Computed values

PBEsol on HSE06 bands with spin–orbit coupling run on rhombohedral BiLiSSe (space group R3m, #160) finished: isotropic average of the electron mobility at T = 300 K = 106.7 cm²/(V s), in-plane (basal) electron mobility at 300 K = 137.2 cm²/(V s), μe along c at 300 K = 45.54 cm²/(V s), Tr(μh)/3 at T = 300 K = 26.66 cm²/(V s), basal-plane hole mobility at 300 K = 23.20 cm²/(V s), hole mobility along the c axis at 300 K = 33.57 cm²/(V s)
PBEsol on HSE06 bands with spin–orbit coupling run on tetragonal ordered Sc₀.₇₅In₀.₂₅N (space group I4/mmm, #139), +1% [001] uniaxial strain finished: isotropic average of the electron mobility at T = 300 K = 376.9 cm²/(V s), electron mobility parallel to the applied stress at 300 K = 69.70 cm²/(V s), mean electron mobility transverse to the applied stress at 300 K = 530.5 cm²/(V s), Tr(μh)/3 at T = 300 K = 146.8 cm²/(V s), hole mobility along the stress direction at 300 K = 0.941 cm²/(V s), mean transverse hole mobility μh (⊥ loading axis, T = 300 K) = 219.7 cm²/(V s)
PBEsol on HSE06 bands with spin–orbit coupling run on γ-InSe (space group R3m), at 3 GPa finished: isotropic average of the electron mobility at T = 300 K = 1399 cm²/(V s), in-plane (basal) electron mobility at 300 K = 1128 cm²/(V s), μe along c at 300 K = 1939 cm²/(V s), Tr(μh)/3 at T = 300 K = 159.9 cm²/(V s), basal-plane hole mobility at 300 K = 43.22 cm²/(V s), hole mobility along the c axis at 300 K = 393.2 cm²/(V s) [experiment: InSe (R3m): electron mobility 1390 cm²/(V s) (3.2e+14 carriers per cm³, in the basal plane, 295 K, Hall mobility, Hall effect); InSe (phase not stated) at ambient pressure: hole mobility 5 cm²/(V s)]